With r2SCAN+rVV10, we obtain for monoclinic Sn$_2$Se$_3$S in Pm a constant-volume heat capacity (Cv, 50 K) of 48.0 J/(mol K), a constant-volume heat capacity (Cv, 100 K) of 99.6 J/(mol K), a constant-volume heat capacity (Cv, 200 K) of 133.2 J/(mol K), a constant-volume heat capacity (Cv, 298 K) of 141.6 J/(mol K), a constant-volume heat capacity (Cv, 600 K) of 147.6 J/(mol K) and a constant-volume heat capacity (Cv, 1000 K) of 148.8 J/(mol K). Calculations on tetragonal ZnGaAl$_5$ in P4/mmm with DFT (r2SCAN) yield an energy above the hull (EAH) of 100 meV/atom, an E$_{coh}$ of 3.08 eV atom⁻¹, a total density of states (TDOS) at E$_F$ of 0.37 per eV per atom, a γ$_{band}$ of 6.09 mJ/(mol K²) and a volumetric mass density of 3.76 g/cc. Calculations on Lu$_3$Ga$_2$Al$_3$O$_{12}$ garnet with r2SCAN, quasi-harmonic to first order, at constant pressure, with the electrons' part, if any yield a heat capacity at constant pressure at 300 K (r2SCAN) of 366 J/(mol K). With DFT (r2SCAN), we obtain for rhombohedral NaPb$_2$RhO$_6$ in R3 an energy above the hull (EAH) of 55 meV/atom, an E$_{coh}$ of 4.07 eV atom⁻¹, a total density of states (TDOS) at E$_F$ of 0.23 per eV per atom, a γ$_{band}$ of 5.3 mJ/(mol K²), a volumetric mass density of 8.10 g/cc and a formation energy with SOC of -1.098 eV atom⁻¹. Calculations on KSrPtO3 in C2/m with DFT (r2SCAN) yield an energy above the hull (EAH) of 60 meV/atom, an E$_{coh}$ of 4.53 eV atom⁻¹, a total density of states (TDOS) at E$_F$ of 0.45 per eV per atom, a γ$_{band}$ of 6.30 mJ/(mol K²), a volumetric mass density of 6.36 g/cc and a formation energy with SOC of -1.734 eV atom⁻¹. With PBEsol+DMFT, we obtain for Ga₂Mn₂YC in #123 a Sommerfeld constant of 51.210 mJ/(mol K²). Calculations on cubic Ba$_4$AgBi$_3$O$_{12}$ in Im-3m with DFT (r2SCAN) yield an energy above the hull (EAH) of 0.0 meV/atom, an E$_{coh}$ of 4.45 eV atom⁻¹, a total density of states (TDOS) at E$_F$ of 0.08 per eV per atom, a γ$_{band}$ of 3.6 mJ/(mol K²), a volumetric mass density of 7.74 g/cc and a formation energy with SOC of -1.785 eV atom⁻¹. Calculations on tetragonal Ba$_3$Ti$_2$O$_6$ in I4/mmm with r2SCAN+U yield an energy above the hull (EAH) of 58 meV/atom, a total density of states (TDOS) at E$_F$ of 0.15 per eV per atom, a γ$_{band}$ of 4.0 mJ/(mol K²) and a volumetric mass density of 5.76 g/cc. Calculations on orthorhombic La$_2$Cu$_3$Al$_5$ in Ibam with DFT (r2SCAN) yield an energy above the hull (EAH) of 20 meV/atom, an E$_{coh}$ of 4.21 eV atom⁻¹, a total density of states (TDOS) at E$_F$ of 0.44 per eV per atom, a γ$_{band}$ of 10.5 mJ/(mol K²) and a volumetric mass density of 5.22 g/cc. With DFT (r2SCAN), we obtain for orthorhombic Mo$_2$Fe$_6$P$_3$ in Pmmn an energy above the hull (EAH) of 62 meV/atom, an E$_{coh}$ of 4.78 eV atom⁻¹, a total density of states (TDOS) at E$_F$ of 0.56 per eV per atom, a γ$_{band}$ of 14.5 mJ/(mol K²) and a volumetric mass density of 7.77 g/cc. Calculations on semi-Heusler copper manganese antimonide (MnCuSb) with DFT (r2SCAN) yield an energy above the hull (EAH) of 28 meV/atom, an E$_{coh}$ of 3.35 eV atom⁻¹, a total density of states (TDOS) at E$_F$ of 0.09 per eV per atom, a γ$_{band}$ of 0.66 mJ/(mol K²), a volumetric mass density of 7.08 g/cc and a formation energy with SOC of -0.126 eV atom⁻¹. Measurements on it find a Sommerfeld coefficient of 3 mJ/(mol K²) (at low temperatures, from the heat capacity, on a single crystal). Calculations on CsNiBr4 in C2/m with r2SCAN+U+rVV10 yield an energy above the hull (EAH) of 157 meV/atom, a total density of states (TDOS) at E$_F$ of 0.27 per eV per atom, a γ$_{band}$ of 3.78 mJ/(mol K²) and a volumetric mass density of 4.46 g/cc. With PBEsol+DMFT, we obtain for cubic NbCoNiAl in F-43m (-1% [111] uniaxial strain) a Sommerfeld constant of 18.104 mJ/(mol K²). With DFT (r2SCAN), we obtain for LaAl12 in I4/mmm an energy above the hull (EAH) of 23 meV/atom, an E$_{coh}$ of 3.74 eV atom⁻¹, a total density of states (TDOS) at E$_F$ of 0.41 per eV per atom, a γ$_{band}$ of 12.5 mJ/(mol K²) and a volumetric mass density of 3.33 g/cc. With DFT (r2SCAN), we obtain for La6FeAu2 in P21/c an energy above the hull (EAH) of 100 meV/atom, an E$_{coh}$ of 4.22 eV atom⁻¹, a total density of states (TDOS) at E$_F$ of 1.03 per eV per atom, a γ$_{band}$ of 21.87 mJ/(mol K²), a volumetric mass density of 7.58 g/cc and a formation energy with SOC of -0.335 eV atom⁻¹. With DFT (r2SCAN), we obtain for La10Y9S27 in C2/m an energy above the hull (EAH) of 0.0 meV/atom, an E$_{coh}$ of 5.90 eV atom⁻¹, a total density of states (TDOS) at E$_F$ of 0.10 per eV per atom, a γ$_{band}$ of 11.0 mJ/(mol K²) and a volumetric mass density of 4.59 g/cc.